{"compound": "CaMg14Y", "space_group": "P-6m2", "method": "r2SCAN meta-GGA", "reflectance (450 nm) [%]": 78, "reflectance (550 nm) [%]": 83, "reflectance (633 nm) [%]": 85, "reflectance (650 nm) [%]": 85}
{"compound": "K2Se2", "space_group": "P-62m", "method": "HSE06 with spin–orbit coupling", "undoped Seebeck coefficient with scattering by density of states (900 K) [μV/K]": -809}
{"compound": "K3CaMg2H9", "space_group": "P-3m1", "method": "r2SCAN meta-GGA", "energy above hull [meV/atom]": 25, "cohesive energy [eV/atom]": 2.33, "density [g/cm³]": 1.68}
{"compound": "MnRhBi3", "space_group": "Cmmm", "method": "r2SCAN+rVV10", "nearest neighbours (Mn–Rh) [Å]": 2.67, "nearest neighbours (Rh–Bi) [Å]": 2.81}
{"compound": "Ni3Cu7", "space_group": "C2/m", "system": "(100) surface, 12.4 Å film", "method": "r2SCAN meta-GGA", "density of states within about 0.2 eV of the Fermi level [states/eV per atom]": 0.633}
{"compound": "B3Ge", "space_group": "Imma", "method": "r2SCAN with spin–orbit coupling", "undoped conductivity over relaxation time (a, 900 K) [×10¹⁸ per Ω m s]": 9.8e-05, "undoped conductivity over relaxation time (b, 900 K) [×10¹⁸ per Ω m s]": 0.00016, "undoped conductivity over relaxation time (c, 900 K) [×10¹⁸ per Ω m s]": 0.00018}
{"compound": "HfS6TiZr", "space_group": "P3m1", "method": "DD-r2SCANH", "calculated smallest direct gap [eV]": 1.262}
{"compound": "CaIr2Sb2", "space_group": "P4/nmm", "method": "r2SCAN meta-GGA", "plasma frequency [eV]": 3.71, "rms Fermi velocity [×10⁵ m/s]": 5.29, "resistivity times mean free path [×10⁻¹⁶ Ω m²]": 19.9, "lowest plasma frequency [eV]": 2.05, "highest plasma frequency [eV]": 4.30, "resistivity times mean free path along best axis [×10⁻¹⁶ Ω m²]": 15.0}
{"compound": "Cu2GeS2Se2Zn", "space_group": "C2", "method": "HSE06 hybrid DFT", "calculated band gap [eV]": 1.28, "measured": "Cu2GeS2Se2Zn (alloy, I-4): band gap = 1.69 eV (film, external quantum efficiency edge)"}
{"compound": "a-Al0.81Ta0.07Hf0.06La0.06O1.6", "method": "r2SCAN+rVV10", "remark": "a learned potential made the glass; this method failed its lab check; its conductivities tend to be low", "Allen-Feldman thermal conductivity (100 K) [W/(m K)]": 0.436, "Allen-Feldman thermal conductivity (150 K) [W/(m K)]": 0.687, "Allen-Feldman thermal conductivity (200 K) [W/(m K)]": 0.884, "Allen-Feldman thermal conductivity (250 K) [W/(m K)]": 1.03, "Allen-Feldman thermal conductivity (400 K) [W/(m K)]": 1.28, "Allen-Feldman thermal conductivity (500 K) [W/(m K)]": 1.36}
{"compound": "Br6CdK4", "space_group": "R-3c", "method": "HSE06 hybrid DFT", "electronic permittivity": 2.84, "refractive index": 1.68, "birefringence": 0.005, "reflectance below the gap": 0.065, "electronic polarisability [Å³ per formula unit]": 32.2}
{"compound": "Ag2F8Zn3", "space_group": "C2/m", "system": "valence-band holes", "method": "r2SCAN with spin–orbit coupling", "remark": "The holes are so heavy that they may hop rather than move in bands, which the calculation assumes", "Seebeck coefficient at 300 K (doping 1e+18 per cm³) [μV/K]": 784, "Seebeck coefficient at 300 K (doping 1e+19 per cm³) [μV/K]": 586, "Seebeck coefficient at 300 K (doping 1e+20 per cm³) [μV/K]": 387, "Seebeck coefficient at 300 K (doping 1e+21 per cm³) [μV/K]": 188}